FeCrO2(OH)2 [P2_1/c, monoclinic]; r²SCAN; maximum magnetic moment on an individual atom: 3.85 Bohr magnetons; magnetic polarization J: 0.00 T; energy advantage of parallel spin alignment over the best alternative arrangement: -142 meV per magnetic atom
Heusler Ru2TiAl [Fm-3m]; GGA-PBE; magnetic moment: 0.0 Bohr magnetons per atom
elpasolite K2NaScF6 [Fm-3m]; GGA-PBEsol; ρ: 2.853 g/cm³; ⟨d_NN⟩: 2.226 Å; a-axis length: 8.461 Å; average nearest-neighbor distance at the 6-coordinate Sc site: 2.006 Å [measured: a = 8.482 Å (cubic, perovskite-related)]
α-AuSe [C2/m, monoclinic], two-dimensional crystal, 1L; PBE+D3(BJ); energy of cleavage: 0.5 J/m2
B2 YIn [Pm-3m]; WC; density of states N(E) averaged over approximately E_F ± 0.2 eV: 0.495 states/eV per atom; average Fermi velocity: 4.241 10⁵ m/s
KCaP [P4/nmm, tetragonal]; GGA-PBE; magnetic moment: 0.0 Bohr magnetons per atom
Ba2CuSbO6 [Fm-3m, cubic]; r²SCAN; ρ: 7.01 g/cm³; cohesive energy per atom: 4.76 eV/atom; density of states at the Fermi level: 0.05 per eV per atom
NaPd2H2 [R-3m]; r²SCAN; decomposition energy ΔE_d (compound minus competing phases): 36 meV/atom; density of states at the Fermi level: 0.22 per eV per atom
CsKPtP2 [Cmcm]; HSE06 with spin-orbit coupling; theoretical band gap: 1.7 eV
GaIBr4Cl4 [C2, monoclinic]; HSE; theoretical smallest direct gap: 2.69 eV
kagome Fe3Sn2; r²SCAN; G-modulus: 44 GPa
AgZn2 [Fd-3m]; r²SCAN; ρ: 8.82 g/cm³; decomposition energy ΔE_d (compound minus competing phases): -6 meV/atom; density of states at the Fermi level: 0.19 per eV per atom
elpasolite Cs2KScCl6; r²SCAN; ρ: 2.88 g/cm³; decomposition energy ΔE_d (compound minus competing phases): -9 meV/atom; cohesive energy per atom: 3.82 eV/atom
ThTl2Po3 [C2/m, monoclinic]; r²SCAN+rVV10; theoretical band gap: 1.4 eV
TiSbI3Br4 [P6_3mc, hexagonal]; r²SCAN+D4; ρ: 3.90 g/cm³; decomposition energy ΔE_d (compound minus competing phases): 26 meV/atom
Sr(SCN)2 [P-4m2, tetragonal]; HSE06, on the structure from r²SCAN, of the electrons alone, at long wavelengths; Δn (HSE06): 0.400; refractive index n (HSE06): 1.735
MgZn2O3 [P3m1], +1.5% uniaxial strain along [0001]; rigid-ion Morse (force field); strain-induced change in total energy: 1.414 meV/atom; applied uniaxial stress (σ > 0 for tension): 2.638 GPa
Mg2Si [Fm-3m, cubic], biaxial ε_∥ = -0.5%, (110) plane; GGA-PBEsol; lowest zone-center optical phonon frequency (negative if imaginary): 259.3 cm^-1
HfTiC [R3m, rhombohedral]; r²SCAN; in-plane ρλ product: 10.92 10⁻¹⁶ Ω m²; c-axis resistivity–mean free path product: 18.06 10⁻¹⁶ Ω m²
ordered CdTe0.75Se0.25 [P-43m, cubic], neutral interstitial Cd, 32-atom cell, chemical potentials of the pure elements; r²SCAN (remark: doubtful: it includes the strain energy of another functional's geometry); energy of formation: 2.3 eV
β-PbO [Pbcm]; HSE06+D3; magnetic moment: 0.0 Bohr magnetons per atom
reidite (ZrSiO4) [I4_1/a, tetragonal]; SCAN; theoretical band gap: 4.8 eV [measured: ZrSiO4 (amorphous): band gap = 6.0 eV]
NaAgPb5 [P4/mmm]; r²SCAN+rVV10; enthalpy of formation: 0.0 eV/atom
AgCuTi2 [P3m1]; GGA-PBEsol; enthalpy of formation: 0.1 eV/atom
MoRu [P-6m2]; DFT-LDA; density of states N(E) averaged over approximately E_F ± 0.2 eV: 0.898 states/eV per atom; average Fermi velocity: 5.106 10⁵ m/s
SrBiO2I [Cmcm]; r²SCAN+rVV10; theoretical smallest direct gap: 3.73 eV
Cu4Zn4Sc2S9 [P3m1, trigonal]; r²SCAN; ρ: 4.25 g/cm³; decomposition energy ΔE_d (compound minus competing phases): 32 meV/atom; cohesive energy per atom: 4.00 eV/atom; density of states at the Fermi level: 0.07 per eV per atom
Mn2RhPd [Fm-3m, cubic]; r²SCAN (remark: the magnetic order is undecided); maximum magnetic moment on an individual atom: 4.03 Bohr magnetons; magnetic polarization J: 1.86 T; spin polarization ratio at the Fermi energy (absolute value): 16 %; energy advantage of parallel spin alignment over the best alternative arrangement: 1 meV per magnetic atom
LaScGeH [I4/mmm]; phonons alone in PBEsol, at 300 K; electron MFP at 300 K: 8.1 nm
wurtzite ZnS [P6_3mc, hexagonal]; GGA-PBEsol (remark: without LO-TO splitting); highest phonon wavenumber at q = 0 (without LO–TO splitting): 339 cm^-1 [measured: ZnS (F-43m): highest zone-centre phonon = 277 cm⁻¹ (Raman scattering at room temperature)]
rock salt CaSe; DFT-LDA; theoretical band gap: 1.7 eV [measured: band gap = 3.85 eV (NaCl type, single crystal, 2 K, indirect, X conduction band to Γ valence band)]
rock salt SrS [Fm-3m, cubic], uniaxial [001] strain of -1%; PBEsol on HSE06 bands + spin-orbit coupling; μ_n (directional avg., T = 300 K): 56.80 cm2/V·s; longitudinal electron mobility (parallel to stress, 300 K): 54.21 cm2/V·s; mean electron mobility transverse to the applied stress at 300 K: 58.09 cm2/V·s